ZrTiS4 (space group C2/m) was studied in HSE06+D3(BJ), where its calculated band gap equals 0.8 eV.

Within HSE06, C12H44Cl12In2N6O4 (space group P-1) is found to have a calculated band gap of 5.5 eV.

Within r²SCAN, intermetallic ZrRuIr2 (space group P4/mmm, No. 123) is found to have a calculated band gap of 0.0 eV.

cesium nickel iron fluoride (CsNiFeF6) (space group Imma, No. 74) was studied in r2SCAN+U, where its calculated band gap equals 2.4 eV.

Li3SbS3 (space group R-3) (-2% biaxial strain in the (0001) plane) was studied in r²SCAN, where its calculated band gap equals 2.2 eV.

ordered GeSe0.5Te0.5 (space group P2_1/m, No. 11) (+3.38% shear strain between [100] and [010]) was studied in HSE06@PBE (remark: doubtful: the k-points may have missed a band edge, or a crossing of bands), where its calculated band gap equals 0.5 eV.

ordered BaHf0.125Ti0.875O3 (space group I4mm, No. 107) was studied in GW (G₀W₀@r2SCAN), where its calculated band gap equals 3.6 eV.

mercury cobalt molybdenum oxide (Hg2CoMoO6) (space group P-1, No. 2) was studied in r2SCAN+U, where its calculated band gap equals 2.0 eV.

Within WC, intermetallic RhPt2Ga2 (space group Cmmm, No. 65) is found to have a calculated band gap of 0.0 eV.

Cs2CuCl4 (space group Pnma) was studied in PBE+D3, where its calculated band gap equals 0.5 eV.

LuRhO3 perovskite was studied in G0W0 with spin-orbit coupling, where its calculated band gap equals 2.3 eV. When it is measured, the band gap is 2.2 eV (perovskite, approximate value).

intermetallic Ag6ZnGa (space group P-1, No. 2) was studied in r²SCAN, where its calculated band gap equals 0.0 eV.

Within HSE06, C1 Hg1 N2 (space group P2_1/c, No. 14) (+3% biaxial strain in the (010) plane) is found to have a calculated band gap of 3.3 eV.

Within B1WC, Be4 O7 Se1 (space group F-43m, No. 216) (on the lattice of Be4TeO7) is found to have a calculated band gap of 1.2 eV.

Na2O (space group Fm-3m) was studied in GGA-PBEsol, where its calculated band gap equals 1.9 eV.

Within HSE06, S4 Te3 Y4 (space group C2/m, No. 12) is found to have a calculated band gap of 2.1 eV.

Within r2SCAN0, BaZnO2 (space group P4/nmm) is found to have a calculated band gap of 4.4 eV.

Within LC-ωPBE, thallium niobium sulfide (Tl4Nb2S11) (space group P-1, No. 2) (on the r2SCAN+rVV10 structure) is found to have a calculated band gap of 6.4 eV.

cubic antiperovskite Sr3BiN was studied in DD-r2SCANH with spin-orbit coupling, where its calculated band gap equals 0.8 eV. As measured, it has a band gap of 0.89 eV (powder, diffuse reflectance).

Within r²SCAN, lanthanum titanium vanadium nitride (LaTi3VN5) (space group Pmmn, No. 59) (no spin) is found to have a calculated band gap of 0.0 eV.

rubidium cerium silver selenide (Rb2CeAg2Se4) (space group C2/m, No. 12) was studied in r2SCAN+rVV10, where its calculated band gap equals 0.4 eV.

intermetallic Sr8Ag2In (space group C2/m, No. 12) was studied in r²SCAN, where its calculated band gap equals 0.0 eV.

gallium antimonide (Ga2Sb) (space group P6_3/mmc, No. 194) (+2.4% uniaxial strain along [0001]) was studied in GGA-PBEsol, where its calculated band gap equals 0.0 eV.

Within HSE06, ordered PbSe0.25S0.5Te0.25 (space group Pmmm, No. 47) is found to have a calculated band gap of 0.5 eV.